First-principles data

Mg$_5$RhAu$_4$ [P4/mmm] by DFT-r2SCAN -> ρλ along the worst axis 16.0 ×10⁻¹⁶ Ω m²
TiVSb [Pmmn] by DFT-r2SCAN -> orbital-resolved DOS at E$_F$ for Ti 3d (eV⁻¹ per Ti atom) 0.78, orbital-resolved DOS at E$_F$ for V 3d (eV⁻¹ per V atom) 0.30, orbital-resolved DOS at E$_F$ for Sb 5s (eV⁻¹ per Sb atom) 0.007, orbital-resolved DOS at E$_F$ for Sb 5p (eV⁻¹ per Sb atom) 0.080
C$_7$H$_{12}$NO$_5$P [P$\bar{1}$] by r2SCAN+rVV10 shifted to the HSE06 gap -> RI (long-wavelength limit) 1.68, electronic dielectric constant 2.81, RI at 589 nm 1.71, optical anisotropy Δn in the long-wavelength limit 0.243, birefringence (λ = 589 nm) 0.272, constringence 31
BaIr$_4$Ge$_6$ [Fmm2] by DFT-r2SCAN -> orbital-resolved DOS at E$_F$ for Ba 5d (eV⁻¹ per Ba atom) 0.090, orbital-resolved DOS at E$_F$ for Ir 5d (eV⁻¹ per Ir atom) 0.16, orbital-resolved DOS at E$_F$ for Ge 4s (eV⁻¹ per Ge atom) 0.012, orbital-resolved DOS at E$_F$ for Ge 4p (eV⁻¹ per Ge atom) 0.13
In$_2$GaAl$_3$N$_6$ [Pm], V$_{In}^{0}$ center (site 2 of 2), relative to the pure elements, supercell of 24 atoms by DFT-r2SCAN -> ΔE$_f$ 5.79 eV
KSbP$_2$Se$_6$ [P2$_1$] by r2SCAN+rVV10 and r2SCAN -> elastic stiffness constant C$_{46}$ 3.2 GPa
Sc$_2$Mn$_3$Ni [C2/m] by r2SCAN + spin-orbit coupling -> μ$_{orb}$ of Ni (spins ∥ b) 0.009 μ_B
LaAg(SeO$_4$)$_2$ (001) [P$\bar{1}$], O-terminated, with O and O beneath by DFT-r2SCAN -> calculated surface gap 2.71 eV
Ba$_2$Sr(BO$_3$)$_2$ [C2/m] by DFT-r2SCAN -> Ba 5p orbital occupancy per atom 5.9, barycentre of the filled part of the Ba 5p band referenced to the valence band edge E$_v$ -10.77 eV, B 2p orbital occupancy per atom 1.1, barycentre of the filled part of the B 2p band referenced to the valence band edge E$_v$ -3.78 eV, O 2p orbital occupancy per atom 5.1, barycentre of the filled part of the O 2p band referenced to the valence band edge E$_v$ -2.13 eV
LiPd$_3$Al [Cmcm] by DFT-r2SCAN -> bare plasma frequency ω$_{pl}$ 6.16 eV, RMS Fermi velocity 8.97 ×10⁵ m/s, product of resistivity and mean free path 12.3 ×10⁻¹⁶ Ω m², ω$_p$,min 5.96 eV, largest principal value of ω$_p$ 6.47 eV, electrical resistivity times electron mean free path (ρ·λ) for transport along the best axis 11.2 ×10⁻¹⁶ Ω m²
Li$_4$SmY$_3$S$_8$ [R$\bar{3}$m] by r2SCAN shifted to the HSE06 gap (remark: 4f levels left out) -> absorption threshold for vertical transitions at α = 1 μm⁻¹ 3.79 eV, calculated onset–gap separation (E$_{onset}$ − E$_{gap}$) 0.95 eV, absorption threshold for vertical transitions at α = 10 μm⁻¹ 3.86 eV, direct contribution to the absorption coefficient at 589 nm 0.00 per μm, η$_{max}$ of an ideal 0.5 μm thick solar cell (direct transitions only) 0.6 %
LiVTeO$_6$ [P$\bar{3}$1c] by DFT-r2SCAN -> effective mass of holes in the a–b plane 4.2 m0, hole eff. mass (c direction) 2.8 m0
Ba$_2$MnCrO$_6$ [C2/m] by r2SCAN+U -> ΔH$_f$ -2.55 eV per atom
C$_{10}$H$_{14}$CrN$_2$NaO$_8$ [C2/c] by r2SCAN+rVV10 -> elastic stiffness constant C$_{11}$ 47.9 GPa, elastic stiffness constant C$_{12}$ 8.5 GPa, elastic stiffness constant C$_{13}$ 15.9 GPa, elastic stiffness constant C$_{22}$ 29.1 GPa, elastic stiffness constant C$_{23}$ 17.8 GPa, elastic stiffness constant C$_{33}$ 43.9 GPa
AcTiAsO$_2$ [Cmcm] by DFT-r2SCAN -> rms displacement u$_{rms}$ of Ac along [100] at T = 298 K 0.062 Å, root-mean-square displacement of actinium atoms along b at 298 K 0.064 Å, root-mean-square displacement of actinium along the c axis at 298 K 0.067 Å, rms displacement u$_{rms}$ of Ti along [100] at T = 298 K 0.130 Å, root-mean-square displacement of titanium atoms along b at 298 K 0.060 Å, root-mean-square displacement of titanium along the c axis at 298 K 0.087 Å
Rb$_3$NaTh$_3$S$_8$ [R$\bar{3}$m] by DFT-HSE06 -> calculated band gap 3.10 eV
MnZrF$_6$ [R$\bar{3}$] by r2SCAN+U -> conduction-band effective mass parallel to the ab plane 22 m0, m$_e$* along c 48 m0
Zn2GeTe4 [I-4] by HSEsol -> lowest optical-branch frequency at the BZ center (negative for an imaginary mode) 57.09 cm⁻¹
LiFeF$_5$ [C2/c] by r2SCAN+U -> magnetization M 0.00 μB per atom
C$_6$H$_{14}$N$_2$ [P2$_1$/c] by rVV10 -> conduction-band effective mass 1.13 m0
CuTi$_2$S$_4$ [R$\bar{3}$m] by DFT-r2SCAN -> density of states at the Fermi level 0.41 per eV per atom
YZrRh$_2$ [Amm2] by DFT-r2SCAN -> mean atomic volume 19.2 Å³/atom
Ir7Si [Fm-3m] by DFT-r2SCAN -> reflection dip wavelength λ$_{dip}$ 600 nm, reflectivity at the dip wavelength 65 %
AsP [R$\bar{3}$m], Te$_{P}$ center, 1 out of 26 by r2SCAN+rVV10 -> mean density of states in a window of roughly ±0.4 eV centred on E$_F$ 0.212 states/eV per atom
BaY$_3$Ru, (001)-oriented slab, thickness ≈ 13 Å, indices referred to the ordered cell by vdW-DF-cx -> mean density of states in a window of roughly ±0.2 eV centred on E$_F$ 1.070 states/eV per atom
Na$_4$AlCr$_3$O$_8$ [R$\bar{3}$m] by r2SCAN+U -> modulus of the chromium nuclear quadrupole coupling e²Qq/h 4.19 MHz, frequency of the uppermost Cr NQR line 2.12 MHz
α-TeO$_2$ [P4$_1$2$_1$2], -1% equibiaxial strain in (110) by DFT-PBEsol -> lowest optical-branch frequency at the BZ center (negative for an imaginary mode) 64.50 cm⁻¹, ε$_∞$ (isotropic average) 6.169, directionally averaged long-wavelength refractive index 2.484; vs measured: unstrained TeO2 (P41212): refractive index = 2.26 (at 633 nm); unstrained TeO2 (alpha, tetragonal paratellurite, P41212): electronic permittivity = 5.38 (single crystal, along c, 300 K, FT-IR reflectance)
double perovskite Sr$_2$CrSbO$_6$ [C2/m] by GW (G₀W₀@r2SCAN) -> calculated band gap 3.43 eV
Au$_2$GaAl [P2$_1$/c] by DFT-r2SCAN -> ρλ along the worst axis 19.9 ×10⁻¹⁶ Ω m²
SrYO(BO$_3$) [Pnma], hole carriers by r2SCAN + spin-orbit coupling -> maximum power factor divided by relaxation time at 300 K 12 ×10¹⁰ W/(m K² s), maximum power factor divided by relaxation time at 600 K 17 ×10¹⁰ W/(m K² s)
orthorhombic SiS2 [Ibam] by r2SCAN+rVV10 -> chain binding energy 103 meV/Å
Pt$_6$BBi$_2$ [C2/m] by DFT-r2SCAN -> ε″ (interband, 0.5 eV) 81, ε″ (interband, 0.75 eV) 50, ε″ (interband, 1 eV) 38, ε″ (interband, 1.25 eV) 35, ε″ (interband, 1.5 eV) 37, ε″ (interband, 2 eV) 30